DFT results

Compound, Space group, Case, Method, Result, experiment
thiophosphoryl trifluoride, "P-3m1, #164", -, r2SCAN+rVV10, density 1.92 g/cc; E_compound − E_competing phases 17 meV atom⁻¹; cohesive energy of the solid 3.97 eV atom⁻¹, -
BaSrGeO4, "Pnma, #62", -, DFT (r2SCAN), cell volume per atom 15.7 Å³/atom, -
SrAl2Se4, "I-4, #82", -, hybrid DFT (HSE06), calculated minimum direct energy gap 3.95 eV, -
Li2Ni3P, "P-3m1, #164", -, DFT (PBE), E_f -0.32 eV atom⁻¹, -
NbFeBi, "F-43m, #216", keeping the NbFeSb lattice, DFT-LDA, magnetic moment per atom 0.00 μB per atom, -
LiTl2CoF6, "P-3m1, #164", temperature: 300, "Boltzmann equation in PET-MAD, on a structure that the potential relaxed and DFT didn't", "directionally averaged lattice contribution to the thermal conductivity at room temperature (MLFF + BTE) 0.77 W/m-K; lattice thermal conductivity along the most conductive direction at room temperature from the Boltzmann transport equation with a machine-learned potential 1.29 W/m-K; κL along the lowest-κ direction at room temperature (MLIP, BTE) 0.52 W/m-K; anisotropy factor κ_lat(max)/κ_lat(min) at room temperature from the BTE with MLIP force constants 2.48; average isotopically pure lattice thermal conductivity at room temperature (BTE, machine-learning potential) 0.78 W/m-K; average phonon linewidth-to-frequency ratio at room temperature from the Boltzmann transport equation with a machine-learned interatomic potential 7.8 %", -
α-lithium metaborate, -, "(010) face, slab thickness = 6.6 Å", DFT (PBEsol), surface electron affinity χ 1.10 eV, -
Li4BN2Cl, P4/mmm, -, "r2SCAN, of the electrons alone, at long wavelengths", refractive index n 1.684; Δn 0.146, -
cubic barium yttrium tantalate, -, -, DFT (PBE), density 6.90 g/cc; E_compound − E_competing phases -51 meV atom⁻¹; cohesive energy of the solid 6.66 eV atom⁻¹, -
L12 lanthanum tristannide, "Pm-3m, #221", -, DFT (r2SCAN), cell volume per atom 27.5 Å³/atom, volume = 27.17 Å³/atom (diffraction)
rhombohedral germanium monotelluride, -, +1.5% equibiaxial strain in (0001), HSE06@PBE, calculated bandgap energy 0.94 eV, "unstrained GeTe (R3m): optical gap = 0.8 eV (crystalline, approximate absorption edge, probably Burstein-shifted above the true gap)"
ScMoC2, Pmmn, -, DFT (r2SCAN), E_compound − E_competing phases 27 meV atom⁻¹; DOS at EF 0.52 per eV per atom, -
bismuth selenoiodide, "Pnma, #62", -, "r2SCAN+rVV10 with independent particles and r2SCAN+rVV10's gap, at long wavelengths", independent-particle birefringence Δn in the long-wavelength limit 0.365; index of refraction n(λ → ∞) at the independent-particle level 3.25, -
GdHg3, "P63/mmc, #194", -, DFT (r2SCAN), calculated bandgap energy 0.00 eV, -
TlBiCd2O6, "R3, #146", -, hybrid DFT (HSE06), calculated minimum direct energy gap 1.05 eV, -
Pt7ZnSi, Amm2, -, DFT (r2SCAN), compression modulus 238 GPa, -